DFT (r2SCAN) predicts that Ba4Mn2O7 [Cmce] has an atomic volume of 16.2 Å3/atom.
r2SCAN+rVV10 gives Sr$_2$SeS [P4/nmm, #129] an atomic volume of 28.8 Å3/atom.
PET-MAD-S 1.6 (machine-learned potential) predicts that Pb$_4$GaTaO$_8$ [Cmmm, #65] (at 4 GPa) has an atomic volume of 13.9 Å3/atom.
DFT (PBEsol) gives Hf5BN4 [I4/m] (at 1.5 GPa) an atomic volume of 11.8 Å3/atom.
HSE12 gives CdAlPTe [R3m, #160] an atomic volume of 26.5 Å3/atom.
r2SCAN+rVV10 gives WSeS [Pm] an atomic volume of 19.8 Å3/atom.
DFT (r2SCAN) predicts that ScHfNiRu [F-43m] has an atomic volume of 16.2 Å3/atom.
hybrid DFT (HSE06) predicts that V$_3$Ta$_2$Al [P4/mmm, #123] has an atomic volume of 15.1 Å3/atom.
r2SCAN+U predicts that Na$_4$Fe$_2$O$_5$ [P2$_1$/c, #14] has an atomic volume of 13.4 Å3/atom. Experiment gives it a volume of 13.62 Å³/atom (diffraction).
r2SCAN+rVV10+SOC gives TlInBi2S4 [R-3m] (2 + 2 superlattice) an atomic volume of 25.4 Å3/atom.
r2SCAN+rVV10 predicts that Pb$_2$CdO$_2$Cl$_2$ [C2/m, #12] has an atomic volume of 21.4 Å3/atom.
r2SCAN+rVV10 predicts that RbNaMg$_2$Br$_6$ [C2/c, #15] has an atomic volume of 34.3 Å3/atom.
B3LYP+SOC predicts that CsRbBr$_2$F$_2$ [I4mm, #107] has an atomic volume of 31.2 Å3/atom.
PET-MAD-S 1.6 (machine-learned potential) predicts that In$_3$Al$_3$PSb$_5$ [Pmm2, #25] (remark: doubtful: it relaxed to a cell whose proportions differ from the given one's by over 8%) has an atomic volume of 24.8 Å3/atom.
DFT (r2SCAN) gives Pb$_3$SeTe$_2$ [P-3m1, #164] an atomic volume of 33.0 Å3/atom.
PET-OMat-S (machine-learned potential) predicts that Ni$_2$GeS$_4$ [Fd-3m, #227] (+1.5% biaxial strain parallel to (001)) has an atomic volume of 17.3 Å3/atom.